Simulation summary

crystal, space group, case, lab value, method, volume [Å³/atom]
Ba2MgTeO6, Fm-3m, -, -, PET-OMat-S (machine-learned potential), 14.0
Ir2Ni2Ge3Si, Pm, -, -, PBEsol, 14.2
orthorhombic Cd2HgTe3, Cmc21, -, -, N12, 34.9
monoclinic Cu2GaBTe2Se2, C2, -, -, PBEsol+D3(BJ), 20.8
Sr4Zr3O10, Pbca, -, -, r²SCAN, 14.5
monoclinic NbV3O8, P2/m, -, -, PBEsol, 10.3
cubic Fr2KYI6, Fm-3m, -, -, SCAN+rVV10, 49.4
cubic CaPt, Pm-3m, -, -, r²SCAN, 20.7
monoclinic La2ScInO6, P21/c, at 3 GPa, -, PET-OMAD-S (machine-learned potential), 13.5
tetragonal Ti3MoSi2, P4/mmm, -, -, mBEEF, 14.9
monoclinic CdGeI4, C2/m, -, -, r2SCAN+rVV10, 35.7
tetragonal LaRu2GeP, I4mm, -, -, r²SCAN, 17.9
Ti4InAl, P-6m2, -, -, PBEsol, 17.0
cubic MgZrRhAl, F-43m, -, -, PET-OMat-S (machine-learned potential), 16.9
tetragonal NiInSn, I4/mmm, -, -, vdW-DF3-opt1, 19.2
trigonal LiEuGaF6, P-31c, -, -, r²SCAN, 13.3
Sn2O4Se, Imm2, -, -, r2SCAN+rVV10, 14.1
monoclinic Mg3Ga2Se6, C2, -, -, r²SCAN, 26.0
orthorhombic B2NAs, Pmn21, -, -, GFN1-xTB (tight binding), 9.5
orthorhombic BiCrO3, -, -, "BiCrO3 (C2/c): volume 11.77 Å³/atom (50 K, diffraction)", r2SCAN+U, 11.7
hexagonal TiSiO4, P63mc, -, -, r²SCAN, 20.5
Rb2RuClBr5, I4mm, -, -, optB88-vdW, 30.0
monoclinic LaPt2Zn3, C2/m, -, -, r²SCAN, 18.9
tetragonal Ti2TaAl, P4/mmm, -, -, MACE-MPA-0 (machine-learned potential), 17.0
TaPtTe3, P21/m, -, -, r2SCAN+rVV10, 26.6
YAlCO, P63mc, -, -, revTPSS, 13.4
rhombohedral ordered Sn0.125Ge0.625Si0.25, R3m, -, -, PBEsol, 23.5
monoclinic MgAg4Au, C2/m, -, -, r²SCAN, 17.4
triclinic C12H9BrCl2N2O4, P-1, -, -, r2SCAN+rVV10, 11.7
hexagonal Ni2Ge, P63/mmc, +1.6% uniaxial strain along [11-20], -, PET-OMAD-S (machine-learned potential), 11.5
CdSnAs2, P-4m2, -1.2% biaxial strain in the (001) plane, -, mBEEF, 28.2
Cs3BaNi2F9, P-3m1, -, -, r2SCAN+U, 17.5